Simulation summary

[r²SCAN] Mg2TiGeO6 (space group R3): formation energy = -2.77 eV per atom
[PBE+D4] ordered Na₀.₂₅Li₀.₇₅Cl (space group Pm3̄m, #221): formation energy = -1.94 eV per atom
[r²SCAN] BaCu₂O₄Pd (space group P4/mmm, #123): formation energy = -1.19 eV per atom
[PBEsol] CaCdCu₄S₈Sn₂ (space group P4̄2m, #111): formation energy = -0.59 eV per atom
[r²SCAN+rVV10] ordered TlBr₀.₇₅Cl₀.₂₅ (space group P4/mmm, #123): formation energy = -1.02 eV per atom
[r²SCAN] Al₂GaNi₂Si (space group P4̄m2, #115): formation energy = -0.46 eV per atom
[r²SCAN+rVV10] Nb2CuC (space group P63/mmc): formation energy = -0.25 eV per atom
[r²SCAN] CuN₂NiSr₂ (space group P2₁/m, #11): formation energy = -0.56 eV per atom
[r²SCAN] CrS₃Th (space group Pnma, #62): formation energy = -1.75 eV per atom
[r²SCAN+rVV10] ordered Cs₁.₅Rb₀.₅O (space group R3̄m, #166): formation energy = -1.16 eV per atom
[r²SCAN] Rh₄Sn₂Zr₃ (space group P6̄2m, #189): formation energy = -0.70 eV per atom
[r²SCAN] iron(III) oxide-hydroxide (space group Pca2₁, #29): formation energy = -1.34 eV per atom [observed: FeO(OH) (Pnma): formation enthalpy -560.8 kJ/mol, or -1.453 eV/atom (powder, 298.15 K, acid-solution calorimetry)]
[r²SCAN] BiLaMn₂O₆ (space group R32, #155): formation energy = -2.32 eV per atom
[r²SCAN+U] CoF₆Tl₃ (space group C2/m, #12): formation energy = -2.06 eV per atom
[PBE] NbCoTe2 (space group P21/c) (remark: doubtful: it includes the strain energy of another functional's geometry): formation energy = -0.27 eV per atom
[r²SCAN+rVV10] MgRb₂Se₂ (space group Ibam, #72): formation energy = -1.46 eV per atom
[r²SCAN+rVV10] MgAl2S4 (space group Pc): formation energy = -1.39 eV per atom
[r²SCAN+rVV10] AuBaLiS₂ (space group P3m1, #156): formation energy = -1.33 eV per atom
[r²SCAN+rVV10] Na₂Se₂Sr (space group P3̄m1, #164): formation energy = -1.69 eV per atom
[PBEsol] lithium indium sulfide (space group Pmc2₁, #26): formation energy = -0.94 eV per atom
[r²SCAN] MoO₆RbV (space group P1, #1), non-spin-polarized: formation energy = -2.33 eV per atom
[r²SCAN+D4] GeTe₄Y (space group P4/nmm, #129): formation energy = -0.72 eV per atom
[r²SCAN] strontium azide (space group Fd3̄m, #227): formation energy = -0.06 eV per atom [observed: Sr(N3)2 (Fddd): formation enthalpy 8.8 kJ/mol, or 0.013 eV/atom (298 K)]
[r²SCAN+rVV10] AgF₇Tc (space group C2/c, #15): formation energy = -1.97 eV per atom
[r²SCAN+rVV10] NaNiF3 (space group Pm-3m): formation energy = -2.53 eV per atom
[r²SCAN+rVV10] P₂Se₆Th (space group P4₂/m, #84): formation energy = -0.77 eV per atom
[PBEsol] Al₂AsBSb₂ (space group I4̄m2, #119): formation energy = 0.07 eV per atom
[r²SCAN] B₂CsNbO₆ (space group Pmn2₁, #31): formation energy = -2.72 eV per atom
[PBE] In₆Se₄Te₅ (space group P31m, #157): formation energy = -0.39 eV per atom
[PBE] CuRb₂S₄V (space group Fddd, #70): formation energy = -1.05 eV per atom
[r²SCAN+U] CoLi₄O₆Ti (space group P2/m, #10): formation energy = -2.27 eV per atom
[r²SCAN] FeLa₂LiO₆ (space group R3̄, #148): formation energy = -2.78 eV per atom